Computed values

| crystal | space group | case | method | result | observed |
|---|---|---|---|---|---|
| BaSrO2 | P-6m2 | - | AM05 | calculated minimum direct band gap 2.851 eV | - |
| SrPbF6 | R-3 | +6.75% shear strain between [1-100] and [11-20] | mTASK | calculated minimum direct band gap 5.901 eV | - |
| potassium tantalum bismuth oxide (K3Ta2BiO9) | P-3m1 | +1.5% biaxial strain in the (0001) plane | HISS | calculated minimum direct band gap 4.319 eV; ΔE vs. the undeformed cell 6.541 meV atom⁻¹; direction-averaged in-plane stress σip (positive for tension) 5.341 GPa | - |
| K2CdSiTe4 | I-42m | +1% biaxial strain in the (110) plane | HSE06 | calculated minimum direct band gap 1.951 eV; ΔE vs. the undeformed cell 0.877 meV atom⁻¹; direction-averaged in-plane stress σip (positive for tension) 0.409 GPa | - |
| ZnTe | P6422 | - | EV93 | calculated minimum direct band gap 0.899 eV | ZnTe (F-43m): band gap = 2.26 eV (298 K) |
| barium lead fluoride (BaPbF6) | R-3 | +6.75% shear strain between [1-100] and [0001] | PBEsol+D3 | calculated minimum direct band gap 3.234 eV | - |
| magnesium silver fluoride (MgAg2F8) | I422 | - | LC-ωPBE | calculated minimum direct band gap 8.873 eV; 50th-percentile optical transition energy 12.69 eV | - |
| HfGeO4 | I4_1/a | - | r²SCAN0 | calculated minimum direct band gap 7.519 eV; 50th-percentile optical transition energy 12.91 eV | - |
| Al5P4As | I-4m2 | at 2 GPa | HSE06 | calculated minimum direct band gap 2.316 eV | - |
| RbSnCl2I | P2_1/m | (110) slab, 9.2 Å film | HSE06 | calculated minimum direct band gap 4.078 eV | - |
| lithium silver sulfide (LiAgS) | F-43m | - | rSCAN | calculated minimum direct band gap 0.895 eV | - |
| orthorhombic MgSiN2 | Pna21 | -2.4% uniaxial strain along [100] | M05 | calculated minimum direct band gap 7.387 eV | MgSiN2 (Pna21): smallest direct gap = 6.35 eV (film, optical transmittance) |
| CdSe | R3m | -2% uniaxial strain along [1-100] | r²SCAN+rVV10 | calculated minimum direct band gap 0.972 eV | unstrained CdSe (hexagonal, P63mc): band gap = 1.74 eV |
| PbZn4S3Se2 | I-4m2 | - | DD-r²SCANH | calculated minimum direct band gap 2.309 eV | - |
| wurtzite InN | P63mc | +3% shear strain between [1-100] and [0001] | HSE12s | calculated minimum direct band gap 0.764 eV | unstrained InN (P63mc): band gap = 0.7 eV (photoluminescence) |
| CsLiNiF6 | P312 | - | DD-RSH-CAM | calculated minimum direct band gap 8.531 eV | - |